Calculated properties

Within HSE06 hybrid DFT, v$_\text{O}$-Y$_\text{Zr}$ in baddeleyite (zirconium(IV) oxide) is found to have a binding energy E$_b$ for E$_F$ at midgap (positive = bound) of 0.63 eV, a binding energy E$_b$ for E$_F$ at the CBM (positive = bound) of -0.27 eV and a binding energy E$_b$ for neutral defects (positive = bound) of 3.97 eV.
Within HSE06+D3, C8H6O4S2W in P-1 (at 1 GPa) is found to have an a of 6.710 Å, a lattice constant b of 7.350 Å, a unit cell dimension c of 12.00 Å, a mass density of 2.614 g cm⁻³, a mean nearest-neighbor separation of 1.240 Å and a minimum distance from O to its nearest neighbors of 1.145 Å. Measurements on C8H6O4S2W (P-1) find a = 6.878, b = 7.6, c = 12.318 Å (single crystal, 100 K, single-crystal X-ray diffraction, on the paper's own axes).
Y2ScAuN in P4/mmm was studied in r2SCAN meta-GGA, where its cell volume per atom equals 20 A^3/atom.
Zr3CrAl3Ge2 in P-62m was studied in r2SCAN meta-GGA, where its slope of ln(magnetic moment) vs. ln(volume) equals 1.71 and its bulk modulus B equals 123 GPa.
ordered Zr$_{0.25}$Ti$_{0.75}$Fe in P4/mmm was studied in r2SCAN meta-GGA, where its magnetic moment per atom equals 0.3 μB per atom.
Al2PAs in Pmc21 (+1.5% uniaxial strain along [100], other dimensions held) was studied in HSE06 hybrid DFT, where its calculated minimum direct band gap equals 2.370 eV.
Ca$_2$Pd$_2$In in C2/c was studied in r2SCAN meta-GGA, where its average on-site harmonic force constant for calcium equals 56 N/m, its average on-site harmonic force constant for palladium equals 81 N/m and its average on-site harmonic force constant for indium equals 104 N/m.
NaTlRhMo2O3(PO4)3 in P1 was studied in r2SCAN+U, where its calculated electronic band gap equals 1.0 eV.
Within r2SCAN meta-GGA, KSbB$_2$O$_6$ in Cc is found to have a d$_{NN}$(B–O) of 1.35 Å, a d$_{NN}$(Sb–O) of 1.95 Å and a d$_{NN}$(K–O) of 2.69 Å.
Within r2SCAN+rVV10, tetragonal tantalum arsenide (001) on a Fe2P-type palladium silicide (11$\bar{2}$1) substrate is found to have a minimum atom–atom distance between film and substrate of 2.50 Å.
Within r2SCAN meta-GGA, LaSi2 in P6/mmm (elements: metals) is found to have a lowest antisite pair formation energy of 5.08 eV.
C16H40Br6Mg4O5 in I-4 was studied in r2SCAN+rVV10, where its bromine 4p occupation number per atom equals 5.7 and its DOS-weighted average of E − E$_{VBM}$ over occupied Br 4p states equals -0.90 eV.
The Li$_\text{Sr}$ defect in Sr$_7$Zr(BO$_3$)$_6$ in R$\bar{3}$ (18f site at (0.04, 0.46, 0.32), most favorable growth conditions for the defect) was studied in r2SCAN with HSE06 band edges (remark: further charges may be stable), where its formation energy (E$_F$ = E$_g$/2) equals 0.41 eV.
Zr$_4$Zn$_3$ in I4/mmm was studied in r2SCAN meta-GGA, where its cell volume per atom equals 19 A^3/atom.
chalcopyrite BeSnP$_2$ (temperature: 300 K) was studied in r2SCAN meta-GGA, where its lattice thermal conductivity equals 36 W m-1 K-1, its lattice contribution to thermal conductivity in the isotopically pure limit equals 42 W m-1 K-1, its polycrystalline lattice thermal conductivity (100 nm grain size) equals 9.2 W m-1 K-1, its thermal diffusivity of the lattice equals 21 mm²/s, its isochoric heat capacity per unit volume equals 1.70 MJ/(m³ K) and its anharmonic phonon linewidth as a percentage of phonon frequency (weighted by heat capacity) equals 0.28.
Within DFT (PBEsol), BeCu$_2$SiTe$_4$ in I$\bar{4}$ is found to have a Debye temperature from elastic wave velocities of 268.5 K.
ordered Sn$_{0.5}$Ge$_{0.5}$Te in R3m was studied in r2SCAN meta-GGA, where its G-modulus equals 21 GPa and its tensile modulus equals 51 GPa.
pyrite-type Ir$_3$Te$_8$ in R$\bar{3}$ was studied in r2SCAN+rVV10, where its density of states at the Fermi level with spin-orbit coupling equals 0.33 per eV per atom.
Ca$_2$Zn$_2$Ge in C2/m was studied in r2SCAN meta-GGA, where its interband part of Im ε(ω) at a photon energy of 3 eV equals 11 and its interband part of Im ε(ω) at a photon energy of 5 eV equals 4.9.
Within HSE06 hybrid DFT, Au2RuF8 in P-1 is found to have a calculated electronic band gap of 0.4 eV.
oxovanadium(V) phosphate (VO(PO$_4$)) in C2/m was studied in r2SCAN+rVV10, where its energy above the convex hull equals 23 meV/atom, its cohesive energy per atom equals 5.70 eV atom⁻¹ and its mass density equals 3.35 g cm⁻³.
Within r2SCAN meta-GGA, Mn2As3 in R-3c is found to have a maximum ρλ over the transport axes of 23.4 ×10⁻¹⁶ Ω m².
Within DFT (PBEsol), Mg$_4$SnSe$_2$Te$_3$ in R3m (-2% equibiaxial strain in (0001)) is found to have a frequency of the lowest Γ-point optical mode (negative values denote imaginary frequencies) of 47.92 1/cm.
Within r2SCAN meta-GGA, Ba$_6$AgAu$_5$ in Immm is found to have a d$_{NN}$(Ba–Au) of 3.44 Å and a d$_{NN}$(Ba–Ag) of 3.49 Å.
Within r2SCAN+rVV10, NaScPuCl$_6$ in P$\bar{3}$1c is found to have an energy above the convex hull of 40 meV/atom, a cohesive energy per atom of 4.24 eV atom⁻¹, a mass density of 3.68 g cm⁻³ and a formation energy E$_f$ calculated with spin–orbit coupling (SOC) of -2.338 eV atom⁻¹.
Within r2SCAN meta-GGA, Rb2SrZn2O4 in C2/m is found to have a hole mass along the b-axis of 1.1 m_e and a hole effective mass at 2° from the normal to the ab plane of 25 m_e.
Na vacancy in Na3NdSc2Te6 in C2/m (site 2a at 0 0 0) was studied in DD-RSH-CAM (remark: 4f levels left out), where its (0/-) thermodynamic transition level above the valence band edge equals 0.02 eV and its (0/-) thermodynamic transition level below the conduction band edge equals 1.79 eV.
Within r2SCAN+U, the (001) surface of BaGdFe2O5 in Pmma (ending in half a plane of Ba2O2 over Fe) is found to have a mean in-plane tensile surface stress of 1.8 N/m.
Within r2SCAN meta-GGA, Sr$_2$ZnPtO$_6$ in I4/m is found to have a mean Pt spin magnetic moment including the spin polarization it induces of 1.99 Bohr magnetons.
CdMgSSe in R3m (+1.5% biaxial strain in the (0001) plane) was studied in r2SCAN meta-GGA, where its ε$_{zz}$ (z normal to the (0001) plane) equals -1.224 %.
La3PrZr4O14 in R-3m was studied in r2SCAN meta-GGA, where its lanthanum 5d occupation number per atom equals 1.1, its DOS-weighted average of E − E$_{VBM}$ over occupied La 5d states equals -2.27 eV, its lanthanum 4f occupation number per atom equals 0.2, its DOS-weighted average of E − E$_{VBM}$ over occupied La 4f states equals -1.23 eV, its praseodymium 5d occupation number per atom equals 1.1 and its DOS-weighted average of E − E$_{VBM}$ over occupied Pr 5d states equals -2.27 eV.
Within r2SCAN+U, BaNiCr2O8 in R-3 (at 300 K) is found to have a wavenumber below which vibrational modes carry 50% of the heat current of 52 1/cm and a wavenumber below which vibrational modes carry 90% of the heat current of 184 1/cm.